First-principles data

| Compound | Space group | System | Theory | Result | experimental value |
|---|---|---|---|---|---|
| CaPt6B4 | P-3m1 | - | r2SCAN+rVV10 | energy of formation -0.40 eV per atom | - |
| Bi2O2S | No. 58 | - | r2SCAN+D4 | density 9.03 g/cm³; energy above competing phases -38 meV/atom | - |
| Ca6AsP2I3 | C2/m | - | DFT (PBEsol) | density 3.611 g/cm³; mean distance to the nearest neighbour 2.954 Å; lattice constant a 7.407 Å; lattice constant b 12.83 Å; lattice constant c 7.742 Å; β of the conventional cell 108.6 ° | - |
| CaGeF6 | No. 148 | - | r2SCAN meta-GGA | static permittivity 4.9 | - |
| Na4TiO4 | No. 2 | - | r2SCAN meta-GGA | calculated least direct gap 4.03 eV | - |
| Cu4Rh5O10 | No. 12 | - | r2SCAN meta-GGA | net moment 0.05 μB per atom | - |
| ω-Ti | - | +2.25% shear strain between [11-20] and [0001] | r2SCAN meta-GGA | density of states within about 0.2 eV of the Fermi level 0.811 states/eV per atom; mean Fermi velocity 2.162 10⁵ m/s; Drude plasma energy (mean over directions) 2.720 eV; resistivity times mean free path, ρλ (mean over directions) 19.47 10⁻¹⁶ Ω m²; energy relative to the unstrained cell 1.749 meV/atom; shear stress 1.450 GPa | unstrained Ti (P63/mmc): plasma energy = 2.52 eV (Drude fit by eye to infrared optical constants) |
| HfZrSe2Te2 | No. 10 | nanosheet, 1 layer | rVV10 | cleavage energy 0.40 J/m² | - |
| CaH4As2O8 | No. 2 | - | r2SCAN meta-GGA | volume 10.9 Å³ per atom | volume = 10.99 Å³/atom (diffraction) |
| Sc2BeSi2 | No. 127 | - | r2SCAN meta-GGA | shear modulus 78 GPa; Young's modulus 187 GPa | - |
| Li4BaAl | No. 191 | - | r2SCAN meta-GGA | volume 25.8 Å³ per atom | - |
| ZrSe3 | No. 11 | nanosheet, 2 layers | r2SCAN+D3(BJ) | cleavage energy 0.37 J/m² | - |